Simulation summary

monoclinic ZnBa2Si2O7 (C2/c, monoclinic) by an estimate of Ce³⁺'s light (r2SCAN+U ΔSCF and a learned potential's force constants) → estimated Stokes shift of Ce³⁺ 0.21 eV, estimated width of each of Ce³⁺'s two emission bands at 300 K 193 meV
B19 IrW by CHGNet 0.3.0 (machine-learned potential) → volume 15.2 Å³/atom [expt.: volume = 14.78 Å³/atom (diffraction)]
triclinic niobium sulfide NbS2 (P1, triclinic), layer: kind 1 of 3 by r2SCAN+rVV10 → layer thickness between outermost nuclei 3.05 Å, layer strain when freed 0.5 %, layer spacing in the crystal 6.09 Å, shortest contact between layers 3.55 Å
cubic BN (F-43m, cubic) by hybrid DFT (HSE06) → calculated least direct gap 10.61 eV [expt.: BN (hexagonal (h-BN), P63/mmc): smallest direct gap = 6.45 eV (film, doped, 300 K, photocurrent excitation spectroscopy)]